DFT results

Crystal  Space group  Case  Method  Remark  Result  expt.
La2ZnTiO6  P21/c  F on O's site, site 4e at 0.34 0.22 0.04  r²SCAN with HSE06 band edges  further charges may be stable  unpaired-spin count for q = +1 0.00; unpaired-spin count for q = 0 1  -
Rb2GeS3  C2/m  S on Ge's site, in the growth that favours it most  r²SCAN+rVV10 with HSE06 band edges  -  formation energy for EF in the middle of the band gap 0.81 eV  -
Ga2 Mg1 Te4  I4̄, No. 82  -  r²SCAN+rVV10  -  Mg phonon band center 227 cm-1; Ga phonon band center 162 cm-1; Te phonon band center 103 cm-1  -
Pm3̄m BaZrO₃ (100) on top of Pnma MoO₃ (100)  -  -  r²SCAN+rVV10 with HSE06 band edges  -  Ev(BaZrO₃) - Ev(MoO₃) 1.97 eV; Ec(BaZrO₃) - Ec(MoO₃) 3.44 eV  -
Co2 Ta3 Zr1  Fmm2, No. 42  -  DFT-r2SCAN  -  width of the hyperbolic region 0.00 eV; average interband ε₂ between 800 and 2500 nm 59  -
Hg5Se4Te  R3m  -3% biaxial strain in the (0001) plane  PET-MAD-S 1.6 (machine-learned potential)  -  mean atomic volume 29.9 Å³/atom  -
wurtzite MgTe  P63mc  -  r²SCAN+rVV10  -  thermal pressure slope ∂Pth/∂T along a at 300 K 0.59 MPa/K; ∂Pb/∂T at constant strain at 300 K 0.59 MPa/K; thermal pressure coefficient along the c axis at 300 K 0.51 MPa/K  -
NiAlGe  F-43m  at 12 GPa  N12  -  lowest zone-centre optic mode frequency (negative when imaginary) 253.1 cm-1  -
As1 Se2 Y3  Immm, No. 71  -  DFT-r2SCAN  -  bare plasma frequency ωpl 4.97 eV; root-mean-square Fermi velocity 7.68 ×10⁵ m/s; ρ0λ product 15.9 ×10⁻¹⁶ Ω m²; minimum plasma frequency 4.35 eV; max. plasma freq. 5.57 eV; electrical resistivity times electron mean free path (ρ·λ) for transport along the best axis 13.4 ×10⁻¹⁶ Ω m²  -
Ga1 Mn1  Pm3̄m, No. 221  -  HISS  -  net magnetic moment μ 2.16 μ_B/atom  -
Na2 O3 Si1  Cmc2₁, No. 36  -  r²SCAN+rVV10  -  mean atomic volume 12.5 Å³/atom  volume = 12.58 Å³/atom (diffraction)
Cu1 F5 Pb1  C2/c, No. 15  -  r²SCAN shifted to the HSE06 gap  -  n(589 nm) nearly ⊥ bc 2.55; refractive index (589 nm, 5° from c) 2.20; refractive index for 589 nm light polarised parallel to the b-axis 2.26  -
Ba2 Ge1 S5  Cm, No. 8  -  r²SCAN+rVV10  -  mean atomic volume 27.1 Å³/atom  -
(100) Ge4 La1 Sr1 surface  I4̄m2, No. 119  6.7-Å-thick slab  DFT-r2SCAN  -  near-Fermi-level density of states (DOS, window half-width ≈ 0.2 eV) 0.463 states/eV per atom  -
Co5 Fe1 Zr6  Cmmm, No. 65  -  DFT-r2SCAN  -  mean atomic volume 16.5 Å³/atom  -
Al1 Fe2 Ti1  P4/mmm, No. 123  -  DFT-PBEsol  -  lattice constant a 2.890 Å; cell length c 5.718 Å; density ρ 6.484 g cm⁻³; average nearest-neighbor distance 2.494 Å; mean nearest-neighbour (NN) distance of aluminum for a coordination number of 8 2.494 Å  -